Calculations on SiSbH (P3m1) with rev-vdW-DF2 yield a lowest optical phonon at the zone centre (negative if imaginary) of 311.9 cm⁻¹. With r²SCAN+U, we obtain for AgNi2AuO4 (silver nickel gold oxide) (P-6m2, No. 187) an energy of formation of -0.76 eV per atom. With r²SCAN, we obtain for intermetallic Au4Bi (Imma, No. 74) a permittivity at 633 nm (ε1) of -9.5 and a permittivity at 633 nm (ε2) of 23. With r²SCAN, we obtain for intermetallic BaAu10Sn (Pmmm, No. 47) a plasma frequency of 4.47 eV, a rms Fermi velocity of 6.79 ×10⁵ m/s, a resistivity times mean free path of 17.8 ×10⁻¹⁶ Ω m², a lowest plasma frequency of 4.04 eV, a highest plasma frequency of 4.96 eV and a resistivity times mean free path along best axis of 15.3 ×10⁻¹⁶ Ω m². Calculations on RbTlOsCl6 (rubidium thallium osmium chloride) (C2, No. 5) with r²SCAN+rVV10 shifted to the HSE06 gap yield a calculated onset above band gap of 0.01 eV, an onset of direct absorption at 10 per μm of 3.22 eV, a direct absorption at 589 nm of 6.1 per μm and an efficiency of an ideal solar cell 0.5 μm thick by direct absorption of 23.3 %. With PBEsol, we obtain for beta-SiZr (Cmcm, No. 63) (-2% axial strain in the [001] direction) a calculated band gap of 0.00 eV. When unstrained SiZr (phase not stated) is measured, the band gap is 0 eV (metallic, no gap). Calculations on intermetallic V3Cu (Cmmm, No. 65) with r²SCAN yield a nearest neighbours (Cu–Cu) of 2.48 Å and a nearest neighbours (V–V) of 2.48 Å. With r²SCAN, we obtain for GePZn (C2/m, No. 12) an electrons per atom (filled shells, Zn 3d) of 10, a band centre from the valence band top (filled shells, Zn 3d) of -7.49 eV, an electrons per atom (filled shells, Ge 4s) of 1.4, a band centre from the valence band top (filled shells, Ge 4s) of -8.81 eV, an electrons per atom (filled shells, Ge 4p) of 2.9 and a band centre from the valence band top (filled shells, Ge 4p) of -3.58 eV. Calculations on the (112) facet of tetragonal davemaoite (CaO3Si) with r²SCAN (remark: may be polar) yield a surface energy of 4.40 J/m². With r²SCAN, we obtain for Co5PtS8 (F-43m) a reflectance (450 nm) of 43 %, a reflectance (550 nm) of 44 %, a reflectance (633 nm) of 45 % and a reflectance (650 nm) of 45 %. Calculations on 1T-Se2Sn (temperature: 300) with r²SCAN+rVV10 yield a lattice thermal conductivity in its best direction at 300 K by the Boltzmann equation in r2SCAN of 9.69 W/(m K), a mean lattice thermal conductivity with one isotope of each element at 300 K by the Boltzmann equation in r2SCAN of 7.11 W/(m K), a share of the heat-carrying phonons' scattering that is by four-phonon collisions at 300 K by the Boltzmann equation in r2SCAN of 4.8 %, a free path beyond which half of the heat is carried at 300 K by the Boltzmann equation in r2SCAN of 31.7 nm, a lattice thermal conductivity along a at 300 K by the Boltzmann equation in r2SCAN of 9.69 W/(m K) and a lattice thermal conductivity along b at 300 K by the Boltzmann equation in r2SCAN of 9.69 W/(m K). As measured, it has a thermal conductivity of 6.9 W/(m K) (single crystal, in the basal plane, 300 K, laser flash). Calculations on interstitial H (H_i) in calcite-type BInO3 (in the growth limit that most favours this defect) with r²SCAN with HSE06 band edges yield a formation energy with Fermi level in mid gap of 0.72 eV. Calculations on I2Se2Sn3 (C2/m, No. 12) with r²SCAN+rVV10 shifted to the HSE06 gap yield a calculated onset above band gap of 0.14 eV, an onset of direct absorption at 10 per μm of 1.73 eV, a direct absorption at 589 nm of 23 per μm and an efficiency of an ideal solar cell 0.5 μm thick by direct absorption of 25.8 %. Calculations on Mo3S6Se2Ta (Pmm2, No. 25) with r²SCAN+rVV10 yield a volume of 19.0 Å³ per atom. With r²SCAN, we obtain for Mg2Pt3O8 (R-3m) a mean Bader basin volume (Mg) of 5.4 Å³, a mean Bader basin volume (Pt) of 12.6 Å³ and a mean Bader basin volume (O) of 13.0 Å³. Calculations on C3S3Ti4Zr2 (C2/c, No. 15) with r²SCAN yield a resistivity times mean free path along worst axis of 55.3 ×10⁻¹⁶ Ω m².